{"compound": "CrB-type YSi", "space_group": "Cmcm", "system": "-1.5% biaxial strain in the (100) plane", "method": "HSE06 hybrid DFT", "wavenumber of the lowest-lying optical phonon at the Brillouin zone centre (negative if imaginary) [cm-1]": 155.7}
{"compound": "vanadium gallium carbide V5Ga2C3", "space_group": "R-3m", "method": "PET-OMat-S (machine-learned potential)", "wavenumber of the lowest-lying optical phonon at the Brillouin zone centre (negative if imaginary) [cm-1]": 92.82}
{"compound": "GeSi6C", "space_group": "R3m", "system": "+0.8% strain applied along the [1-100] axis", "method": "DFT (PBEsol)", "wavenumber of the lowest-lying optical phonon at the Brillouin zone centre (negative if imaginary) [cm-1]": 82.61}
{"compound": "stannite Cu2CdGeSe4", "system": "-0.8% strain applied along the [100] axis", "method": "DFT (PBEsol)", "wavenumber of the lowest-lying optical phonon at the Brillouin zone centre (negative if imaginary) [cm-1]": 43.73}
{"compound": "cesium lithium fluoride CsLi2F3", "space_group": "I4/mmm", "method": "r2SCAN meta-GGA", "wavenumber of the lowest-lying optical phonon at the Brillouin zone centre (negative if imaginary) [cm-1]": 104.3, "ε∞ (isotropic average)": 2.293, "long-wavelength index of refraction (isotropic average)": 1.514, "refractive index difference ne − no": -0.001}
{"compound": "Si5C", "space_group": "P3m1", "method": "r2SCAN meta-GGA", "wavenumber of the lowest-lying optical phonon at the Brillouin zone centre (negative if imaginary) [cm-1]": 109.2}
{"compound": "2H-WSe2", "space_group": "P63/mmc", "system": "biaxially strained by +3% in the (0001) plane", "method": "rVV10", "wavenumber of the lowest-lying optical phonon at the Brillouin zone centre (negative if imaginary) [cm-1]": 20.66, "directionally averaged lattice thermal conductivity κL at 300 K [W/(m K)]": 25.75, "κL (⊥ c, 300 K) [W/(m K)]": 37.26, "c-axis lattice thermal conductivity at 300 K [W/(m K)]": 2.719, "average κL at 300 K (isotopically pure) [W/(m K)]": 27.22, "observed": "unstrained WSe2 (P63/mmc): thermal conductivity = 40 W/(m K) (in the basal plane, 295 K, time-domain thermoreflectance), thermal conductivity = 2 W/(m K) (along c, bulk)"}
{"compound": "lithium indium gallium selenide Li2InGaSe4", "space_group": "I-42m", "method": "r2SCAN meta-GGA", "wavenumber of the lowest-lying optical phonon at the Brillouin zone centre (negative if imaginary) [cm-1]": 57.52}